Simulation summary

When SrGaO(BO3) in Pccn, #56 is calculated with r²SCAN shifted to the HSE06 gap, the refractive index at long wavelengths is 1.63, the electronic permittivity is 2.66, the refractive index at 589 nm is 1.65, the birefringence at long wavelengths is 0.038, the birefringence at 589 nm is 0.039 and the Abbe number is 59.

When Sc4ZrFe5 in P4/mmm, #123 is calculated with HSE06 hybrid DFT (remark: doubtful: it relaxed to a cell whose proportions differ from the given one's by over 8%), the density of states within about 0.2 eV of the Fermi level is 0.575 states/eV per atom, the spin polarisation near the Fermi level is 2.67 % and the largest spin moment on one atom is 3.284 μB.

We ran r²SCAN with spin–orbit coupling on free carriers (electrons) in La2WN4 in Fddd, #70 and found that its Seebeck coefficient at 300 K (doping 1e+18 per cm³) is -402 μV/K, its Seebeck coefficient at 300 K (doping 1e+19 per cm³) is -211 μV/K and its Seebeck coefficient at 300 K (doping 1e+20 per cm³) is -68 μV/K.

We ran r2SCAN meta-GGA on CoAl2 in P-62m and found that its bulk modulus is 156 GPa.

When TiCu2Al in P63/mmc, #194 is calculated with LAK (remark: doubtful: it includes the strain energy of another functional's geometry), the energy of formation is -0.2 eV per atom.

We ran PET-OMat-S (machine-learned potential) on Hf2Si3C4Ge in R3m (at 6 GPa) and found that its lowest optical phonon at the zone centre (negative if imaginary) is 40.19 cm⁻¹.

When Li2AgReCl8 in P2/m, #10 is calculated with r²SCAN+rVV10, the distance to the next valence band of its spin is 0.17 eV.

When Sc2Rh3O8 in C2/m, #12 is calculated with HSE06 hybrid DFT, the sizes of the largest moments within atomic spheres (Rh) is 0.27 μB and the sizes of the largest moments within atomic spheres (O) is 0.12 μB.

When Nb2WCr in P4/mmm is calculated with r2SCAN meta-GGA, the electrons per atom (filled shells, Nb 4d) is 4.2, the band centre from the Fermi level (filled shells, Nb 4d) is -2.18 eV, the electrons per atom (filled shells, W 5d) is 5.0, the band centre from the Fermi level (filled shells, W 5d) is -2.15 eV, the electrons per atom (filled shells, Cr 3d) is 5.1 and the band centre from the Fermi level (filled shells, Cr 3d) is -1.58 eV.

When MnV2O6 in C2/m, #12 is calculated with r²SCAN+U, the energy above hull is 0.0 meV/atom and the density is 3.57 g/cm³.

We ran r²SCANh on FeCrWO6 in P312, #149 and found that its computed least direct gap is 2.29 eV, its density is 7.12 g/cm³ and its energy above competing phases is 48 meV/atom.

When PbSi3 in P3m1 is calculated with MS-PBEl, the density of states within about 0.4 eV of the Fermi level is 0.161 states/eV per atom.

We ran r2SCAN meta-GGA on La5Al2Ge in I4/mcm, #140 and found that its bulk modulus is 46 GPa.

When NiZnP2 in P-3m1 is calculated with HSE06 hybrid DFT, the bulk modulus in HSE06 is 118 GPa, the shear modulus in HSE06 is 36 GPa and the Young's modulus in HSE06 is 99 GPa.

We ran r2SCAN meta-GGA on FrIF4 in I4/mcm and found that its hole mass (in the ab plane) is 50 m_e and its hole mass (along c) is 20 m_e.

Measurements on unstrained PbZrO3 (Pbam) find a volume of 14.25 Å³/atom (300 K, diffraction). When PbZrO3 in P21/m, #11 (ε_[010] = -1.2%, uniaxial) is calculated with PET-OMAD-S (machine-learned potential), the volume is 14 Å³ per atom.